Calculated properties

## BaAgGa<sub>2</sub>Ge (#44)
DFT (r2SCAN) results
main component V<sub>zz</sub> of the EFG tensor at Ge: -5.53 ×10²¹ V/m²
quadrupole asymmetry parameter for germanium: 0.33
magnitude of e²qQ/h at the Ge site: 26.2 MHz
highest ν<sub>NQR</sub>(Ge): 4.33 MHz

## Sr<sub>3</sub>GaSn<sub>3</sub> (#12)
DFT (r2SCAN) results
DOS at E<sub>F</sub> with SOC: 0.27 per eV per atom

## C<sub>11</sub>H<sub>21</sub>NO<sub>4</sub> (#4)
r²SCAN+rVV10 results
C<sub>44</sub>: 13.0 GPa
C<sub>55</sub>: 5.9 GPa
C<sub>66</sub>: 8.7 GPa
C<sub>15</sub>: -1.4 GPa
C<sub>25</sub>: -1.1 GPa
C<sub>35</sub>: 0.3 GPa

## scheelite-type barium molybdate (#88), Sr<sub>Ba</sub>, x_Sr = 25%
hybrid DFT (HSE06) results
calculated largest energy gap near the Fermi level: 5.644 eV
calculated energy gap between occupied and unoccupied states: 5.644 eV
experimental value: undoped BaMoO4 (scheelite, I41/a): optical gap = 4.5 eV (powder, ball-milled 5 h at 500 rpm, crystallite size 24 nm, UV-Vis absorption)

## Ti<sub>2</sub>Pd<sub>6</sub>Au (#12)
DFT (r2SCAN) results
worst-axis resistivity scaling figure of merit ρ<sub>0</sub> × λ: 21.4 ×10⁻¹⁶ Ω m²

## HfZrSnS<sub>6</sub> (#146), external pressure of 2 GPa
PET-OMAD-S+D3(BJ) (machine-learned potential) results
softest optical mode frequency at q = 0 (negative if unstable): 59.04 cm^-1

## Cs<sub>4</sub>MnF<sub>6</sub> (#167)
hybrid DFT (HSE06) results
maximum absolute site-projected moment within Mn spheres: 4.30 μ_B

## LaAu<sub>3</sub>Zn<sub>5</sub> (#62)
DFT (r2SCAN) results
net spin moment: 0.0 Bohr magnetons per atom

## Ca<sub>2</sub>GaAlO<sub>5</sub> (#46), hole-type charge carriers
r²SCAN with spin–orbit coupling results
Seebeck coefficient at 600 K and a carrier concentration of 1e+18 cm⁻³: 655 μV K⁻¹
Seebeck coefficient at 600 K and a carrier concentration of 1e+19 cm⁻³: 457 μV K⁻¹
Seebeck coefficient at 600 K and a carrier concentration of 1e+20 cm⁻³: 259 μV K⁻¹
Seebeck coefficient at 600 K and a carrier concentration of 1e+21 cm⁻³: 80 μV K⁻¹

## γ-gallium selenide, vanadium replacing gallium (site 2 of 2), x_V = 12.5%
r²SCAN+rVV10 results
calculated largest energy gap near the Fermi level: 0.845 eV
calculated energy gap between occupied and unoccupied states: 0.845 eV
experimental value: undoped GaSe (R3m): band gap = 2.1 eV (Photoluminescence)

## BaTi8O16 (C2/c)
r²SCAN+U results
bulk elastic modulus: 134 GPa

## Ni2AsTe2 (P63/mmc)
r²SCAN+rVV10 results
shear modulus of elasticity: 14.8 GPa
E-modulus: 39.8 GPa
Poisson coefficient: 0.34
D<sub>calc</sub>: 7.47 g cm⁻³
bulk modulus −V(∂P/∂V): 24.8 GPa
universal anisotropy factor A<sub>U</sub>: 3.1

## LiFe<sub>2</sub>Br<sub>6</sub> (#15)
r²SCAN+U+rVV10 results
nearest-neighbour bond length d(Fe–Br): 2.36 Å
nearest-neighbour bond length d(Li–Br): 2.49 Å

## FeAl<sub>2</sub>Se<sub>4</sub> (#82)
DFT (r2SCAN) results
C<sub>11</sub>: 52.4 GPa
C<sub>12</sub>: 36.0 GPa
C<sub>13</sub>: 34.4 GPa
C<sub>33</sub>: 59.3 GPa
C<sub>44</sub>: 34.0 GPa
C<sub>66</sub>: 26.4 GPa

## LuPt2Cu3 (R3m)
DFT (r2SCAN) results
Lu 5d partial density of states at the Fermi level per eV per Lu atom: 0.36
Lu 4f partial density of states at the Fermi level per eV per Lu atom: 0.002
Pt 5d partial density of states at the Fermi level per eV per Pt atom: 0.20
Cu 3d partial density of states at the Fermi level per eV per Cu atom: 0.083

## ZnNiGeO<sub>4</sub> (#91)
r²SCAN+U results
first moment of the normalized zinc partial phonon density of states: 190 cm^-1
first moment of the normalized nickel partial phonon density of states: 245 cm^-1
first moment of the normalized germanium partial phonon density of states: 283 cm^-1
first moment of the normalized oxygen partial phonon density of states: 494 cm^-1